{"formula": "CaNi2AgZn2", "sg": "P-3m1, #164", "xc": "DFT (PBEsol)", "volume [Å³ per atom]": 16.2}
{"formula": "Li4InF7", "sg": "F-43m", "xc": "DFT (r2SCAN)", "volume [Å³ per atom]": 12.7}
{"formula": "zinc-blende Si0.5Ge0.5", "xc": "GFN1-xTB (tight binding)", "volume [Å³ per atom]": 23.1}
{"formula": "Li3TiV2O6", "sg": "P-1", "xc": "r2SCAN+U", "volume [Å³ per atom]": 9.0}
{"formula": "GeSb2Te4", "sg": "I-4m2", "xc": "DFT (PBEsol)", "volume [Å³ per atom]": 30.7}
{"formula": "MoAu8", "sg": "I4/mmm, #139", "xc": "PET-OMat-S (machine-learned potential)", "volume [Å³ per atom]": 17.8}
{"formula": "MnIn31Te16S32", "sg": "Cm", "xc": "r2SCAN+rVV10", "volume [Å³ per atom]": 30.8}
{"formula": "BaPb2Te3", "sg": "P-3m1, #164", "xc": "AM05", "volume [Å³ per atom]": 37.1}
{"formula": "Ca3C16Br2", "sg": "R-3m, #166", "xc": "r2SCAN+rVV10", "volume [Å³ per atom]": 13.1}
{"formula": "hexagonal HgO", "case": "+1.5% (10-10) biaxial strain", "experimental value": "unstrained HgO (Imm2): volume = 16.13 Å³/atom (diffraction)", "xc": "HSE06+D3", "volume [Å³ per atom]": 17.6}
{"formula": "Rb2Gd4Cu4S9", "sg": "C2/m", "experimental value": "volume = 22.10 Å³/atom (diffraction)", "xc": "DFT (r2SCAN)", "volume [Å³ per atom]": 22.2}
{"formula": "La2NiCuGe4", "sg": "Amm2", "xc": "DFT (r2SCAN)", "volume [Å³ per atom]": 19.7}
{"formula": "ordered Si0.5Ge0.25Sn0.25", "sg": "P2/m, #10", "xc": "DFT (r2SCAN)", "volume [Å³ per atom]": 24.2}
{"formula": "MoRu3Ni2", "sg": "Amm2, #38", "case": "uniaxial strain ∥ [100]: +2%", "xc": "MACE-MPA-0 (machine-learned potential)", "volume [Å³ per atom]": 13.5}
{"formula": "HgZnSn2P4", "sg": "I-4, #82", "xc": "DFT (PBEsol)", "volume [Å³ per atom]": 23.6}
{"formula": "Hf2Ni2Rh4C", "sg": "I4/mmm, #139", "xc": "DFT (r2SCAN)", "volume [Å³ per atom]": 13.4}
{"formula": "Ca3RhN3", "sg": "P63/m, #176", "xc": "DFT (r2SCAN)", "volume [Å³ per atom]": 16.2}
{"formula": "Ti2N", "sg": "Pmmn, #59", "experimental value": "Ti2N (I41/amd): volume = 12.58 Å³/atom (diffraction)", "xc": "DFT (r2SCAN)", "volume [Å³ per atom]": 12.5}
{"formula": "ScAg3Zn2", "sg": "P63/mmc, #194", "xc": "r2SCAN+D3(BJ)-ATM", "volume [Å³ per atom]": 17.0}
{"formula": "Se", "sg": "Pm-3m, #221", "case": "1.5 GPa", "experimental value": "Se (P21/c) at ambient pressure: volume = 29.25 Å³/atom (150 K, diffraction)", "xc": "DFT (PBEsol)", "volume [Å³ per atom]": 21.2}
{"formula": "Pb4Hf3O10", "sg": "I4/mmm, #139", "xc": "DFT (r2SCAN)", "volume [Å³ per atom]": 14.6}
{"formula": "BaSr3Pd", "sg": "I4mm, #107", "xc": "r2SCAN+SOC", "volume [Å³ per atom]": 47.9}
{"formula": "Na6VO4(O2)2", "sg": "P21/m, #11", "xc": "hybrid DFT (HSE06)", "volume [Å³ per atom]": 14.3}
{"formula": "BiSbS2Te", "sg": "P2/m, #10", "xc": "DFT (LDA)", "volume [Å³ per atom]": 26.2}
{"formula": "Ba2In3Ge", "sg": "Cm, #8", "xc": "DFT (r2SCAN)", "volume [Å³ per atom]": 31.7}
{"formula": "PbSi3Ge4", "sg": "R3m, #160", "xc": "hybrid DFT (HSE06)", "volume [Å³ per atom]": 23.6}
{"formula": "TiAgF6", "sg": "P-1", "experimental value": "volume = 14.10 Å³/atom (diffraction)", "xc": "DFT (r2SCAN)", "volume [Å³ per atom]": 13.8}
{"formula": "Ta2Nb2CN", "sg": "P3m1, #156", "case": "+1% (0001) biaxial strain", "xc": "PET-MAD-S 1.6 (machine-learned potential)", "volume [Å³ per atom]": 13.9}
{"formula": "antiperovskite Sc3AlN", "xc": "DFT (PBEsol)", "volume [Å³ per atom]": 16.7}
{"formula": "LaHBr2", "sg": "R3m, #160", "xc": "PET-MAD-S 1.6+D3(BJ) (machine-learned potential)", "volume [Å³ per atom]": 25.5}
{"formula": "Y2AsTe", "sg": "R-3m", "xc": "r2SCAN+rVV10", "volume [Å³ per atom]": 26.6}
{"formula": "PrZn5", "sg": "P6/mmm, #191", "xc": "DFT (r2SCAN)", "volume [Å³ per atom]": 17.4}